Calculated properties

With r²SCAN + spin-orbit coupling, we obtain for holes in CaTiF6 (Fm-3m, No. 225) (remark: The holes are so heavy that they may hop rather than move in bands, which the calculation assumes) a 900 K Seebeck coefficient when doped to 1e+18 carriers per cubic centimeter of 907 μV/K, a 900 K Seebeck coefficient when doped to 1e+19 carriers per cubic centimeter of 709 μV/K, a 900 K Seebeck coefficient when doped to 1e+20 carriers per cubic centimeter of 510 μV/K and a 900 K Seebeck coefficient when doped to 1e+21 carriers per cubic centimeter of 311 μV/K.

With DFT (r2SCAN), we obtain for HfTi2NiPd3As4 (Pm) a PDOS(E_F) of hafnium 5d orbitals per eV per atom of Hf of 0.16, a PDOS(E_F) of titanium 3d orbitals per eV per atom of Ti of 0.31, a PDOS(E_F) of nickel 3d orbitals per eV per atom of Ni of 0.13, a PDOS(E_F) of palladium 4d orbitals per eV per atom of Pd of 0.070, a PDOS(E_F) of arsenic 4s orbitals per eV per atom of As of 0.003 and a PDOS(E_F) of arsenic 4p orbitals per eV per atom of As of 0.067.

With SevenNet-0 (machine-learned potential), we obtain for MnVFeSi (F-43m) (1 + 1 superlattice) (remark: not the ground state) a bulk elastic modulus of 163 GPa.

With r²SCAN+rVV10, we obtain for Ca4Te3 (R-3m) an interband contribution to ε_2 at 3 eV of 1.4 and an interband contribution to ε_2 at 5 eV of 6.3.

With r²SCAN+rVV10, we obtain for a neutral F vacancy (VF) in SrBiS2F (P4/nmm, No. 129) (F-rich limit) a defect formation energy of 4.87 eV.

Calculations on ilmenite-type ZnSnO3 (+3.6% axial strain in the [0001] direction) with HISS yield a calculated E_g^dir of 4.624 eV, an energy relative to the unstrained structure of 8.862 meV atom⁻¹ and a uniaxial stress (tension positive) of 6.984 GPa. Experimentally, unstrained ZnSnO3 (R-3) has a band gap of 3.7 eV (powder, optical absorption).

With DFT (r2SCAN), we obtain for Nb4AuSiC2 (P-6m2, No. 187) an optical reflectivity R at 450 nm of 48 %, an optical reflectivity R at 550 nm of 50 %, an optical reflectivity R at 633 nm of 53 % and an optical reflectivity R at 650 nm of 53 %.

With r²SCAN+U, we obtain for Cs2CrP3O10 (P2_1/c, No. 14) an electron effective mass m_n* (density of states) of 15 m_0, an effective conduction band density of states (300 K) of 1.4e+21 per cm³, a CB1–CB2 separation within the CBM spin channel of 0.01 eV, a hole mass of 32 m_0, a hole DOS effective mass of 11 m_0 and an effective density of states in the valence band at 300 K of 9.6e+20 per cm³.